Crystal	Symmetry	System	Theory	Remark	Result	measured
TiHfZr2	Cmmm	-	PET-MAD-S 1.6 (machine-learned potential)	-	lowest optical phonon at the zone centre (negative if imaginary) 59.94 cm⁻¹	-
Li5CrCl8	Cmmm	-	r²SCAN+U	-	vibrational free energy (50 K) 37 meV/atom; vibrational free energy (100 K) 35 meV/atom; vibrational free energy (200 K) 19 meV/atom; vibrational free energy (298 K) -6 meV/atom; vibrational free energy (600 K) -126 meV/atom; vibrational free energy (1000 K) -344 meV/atom	-
Co2NiZn	P4mm	-	r²SCAN	-	unscreened plasma energy of free electrons 4.53 eV; least unscreened plasma energy over polarisations 2.97 eV; lowest plasmon 12.25 eV; plasmonic quality −ε1/ε2 at 633 nm 0.56; sunlight absorbed by an opaque piece 30 %; daylight through a 10 nm film 21 %	-
TiFeCoGa	F-43m	-	GGA-PBEsol	-	formation energy -0.55 eV per atom	-
ordered Hf0.5Ti0.5B2	Immm	-	r²SCAN	-	states at the Fermi level per eV per atom of its element (Hf 5d) 0.15; states at the Fermi level per eV per atom of its element (Ti 3d) 0.34; states at the Fermi level per eV per atom of its element (B 2p) 0.030	-
In2VBr4	Pbam	-	r²SCAN+U+rVV10	-	site moments (V) 2.57 μB	-
Zn2InAsO6	C2/c	mobile holes (h⁺)	r²SCAN+SOC	-	highest power factor over relaxation time (300 K) 18 ×10¹⁰ W/(m K² s); highest power factor over relaxation time (600 K) 25 ×10¹⁰ W/(m K² s); highest power factor over relaxation time (900 K) 26 ×10¹⁰ W/(m K² s)	-
Zn2Al2S5	P21	negative charge carriers (e⁻)	r²SCAN+SOC	-	Seebeck coefficient at 600 K (doping 1e+18 per cm³) -463 μV/K; Seebeck coefficient at 600 K (doping 1e+19 per cm³) -277 μV/K; Seebeck coefficient at 600 K (doping 1e+20 per cm³) -165 μV/K	-
Ca5SnS6	C2/m	evaluated at temperature T = 600 K	r²SCAN	-	lattice thermal conductivity 2.4 W/(m K); isotopically pure lattice thermal conductivity 2.4 W/(m K); lattice thermal conductivity in 100 nm grains 1.9 W/(m K); lattice thermal diffusivity 1.4 mm²/s; isochoric heat capacity 1.73 MJ/(m³ K); heat capacity weighted anharmonic linewidth percent of frequency 4.3	-
Ca6LaZn2	C2/m	-	r²SCAN	-	shear modulus 12.7 GPa; Young's modulus 32.1 GPa; Poisson ratio 0.27; density 2.73 g/cm³; hydrostatic bulk modulus 23.0 GPa; universal anisotropy index 0.80	-
Bi6TeO12	R-3	C on O's site, site 18f at 0.04 0.17 0.88	HSE	further charges may be stable	transition level above valence band (+2/-2) 2.07 eV; transition level below conduction band (+2/-2) 1.46 eV	-
Sc3Ni8In	R3m	-	r²SCAN	-	states at the Fermi level per eV per atom of its element (Sc 3d) 0.53; states at the Fermi level per eV per atom of its element (Ni 3d) 0.74; states at the Fermi level per eV per atom of its element (In 5s) 0.061; states at the Fermi level per eV per atom of its element (In 5p) 0.56	-
UNiSn2	P4/nmm	-	HSE	not the ground state	theoretical band gap 0.00 eV	-
Ta8Co	I4/mmm	-	r²SCAN	-	reflectance (450 nm) 54 %; reflectance (550 nm) 58 %; reflectance (633 nm) 61 %; reflectance (650 nm) 61 %	-
Rb4Mn3Cl10	I4/mmm	-	r²SCAN+U+rVV10	-	hole mass (in the ab plane) 7.3 m_e; hole mass (along c) 4.1 m_e	-
Cs2Hg6S7	P42nm	-	HSE06+D3	-	volume 26.6 Å³ per atom	volume 27.62 Å³/atom (215 K, diffraction)
InWO2	C2/m	-	r²SCAN+U	-	elastic constant (C46) -8.4 GPa	-
InRuF6	R-3	-	r²SCAN	-	elastic constant (C11) 58.2 GPa; elastic constant (C12) 3.6 GPa; elastic constant (C13) 34.1 GPa; elastic constant (C33) 80.7 GPa; elastic constant (C44) 46.4 GPa; elastic constant (C14) -22.6 GPa	-
Sc6Zn5Si	Cmmm	(010) facet, film 14.0 angstroms in thickness	HISS	doubtful: it includes the strain energy of another functional's geometry	surface energy 1.56 J/m²	-
CoPdAgIn	Pmmm	lattice fixed to that of PtPdAgIn	WC	-	net magnetic moment 0.31 μB per atom	-
Ti3TaSn2	Cmmm	-	r²SCAN	-	net magnetic moment 0.14 μB per atom	-
Mg5CdO6	C2/m	V_O, Wyckoff 8j, x = 0.24, y = 0.18, z = 0.24	r²SCAN with HSE06 band edges	further charges may be stable	zero phonon line (electron capture at charge +2) 2.33 eV; relaxation energy (electron capture at charge +2) 1.13 eV; mean phonon energy (electron capture at charge +2) 58 meV; lower bound on the Huang Rhys factor (electron capture at charge +2) 19.3; classical barrier to nonradiative capture (electron capture at charge +2) 0.32 eV; emission peak if radiative (electron capture at charge +2) 1.20 eV	-
LuCoPO	P4/nmm	+0.75% biaxial strain in the (001) plane	r²SCAN	-	volume 13.9 Å³ per atom	-
L12 TaIr3	Pm-3m	-	r²SCAN	-	superconducting temperature at other mu star (0.10) 0.00 K; superconducting temperature at other mu star (0.16) 0.00 K	-
NdNi2SbO6	Pnma	-	r²SCAN+U+rVV10	4f moments left out	net magnetic moment 0.00 μB per atom	-
InGa2N3	Cmc21	(110) facet, terminated by InGaN over N	r²SCAN	-	surface energy 1.76 J/m²	-
Zr4TiZn3	P4/mmm	-	r²SCAN	-	plasma frequency 2.37 eV; rms Fermi velocity 2.51 ×10⁵ m/s; resistivity times mean free path 23.4 ×10⁻¹⁶ Ω m²; lowest plasma frequency 1.84 eV; highest plasma frequency 2.60 eV; resistivity times mean free path along best axis 19.8 ×10⁻¹⁶ Ω m²	-
AgCrSe2	P63/mmc	-	r²SCAN+SOC	-	magnetic anisotropy constant -0.26 MJ/m³; magnetic anisotropy energy -0.15 meV per magnetic atom	-
Mg2Zn3SeS4	I-4m2	Li_Mg, at the allowed chemical potentials that minimize its formation energy	r²SCAN with HSE06 band edges	further charges may be stable	formation energy with Fermi level in mid gap 0.03 eV	-
t-zirconium oxide	-	mobile holes (h⁺)	HSE06+SOC	-	highest power factor over relaxation time (300 K) 54 ×10¹⁰ W/(m K² s); highest power factor over relaxation time (600 K) 95 ×10¹⁰ W/(m K² s); highest power factor over relaxation time (900 K) 120 ×10¹⁰ W/(m K² s)	-
Sc3Mo on amorphous HfO2	-	-	r²SCAN with HSE06 band edges	a learned potential made the glass; doubtful	hole barrier 4.54 eV	-
KAcHfO4	I4mm	-	HSE	-	theoretical band gap 5.29 eV	-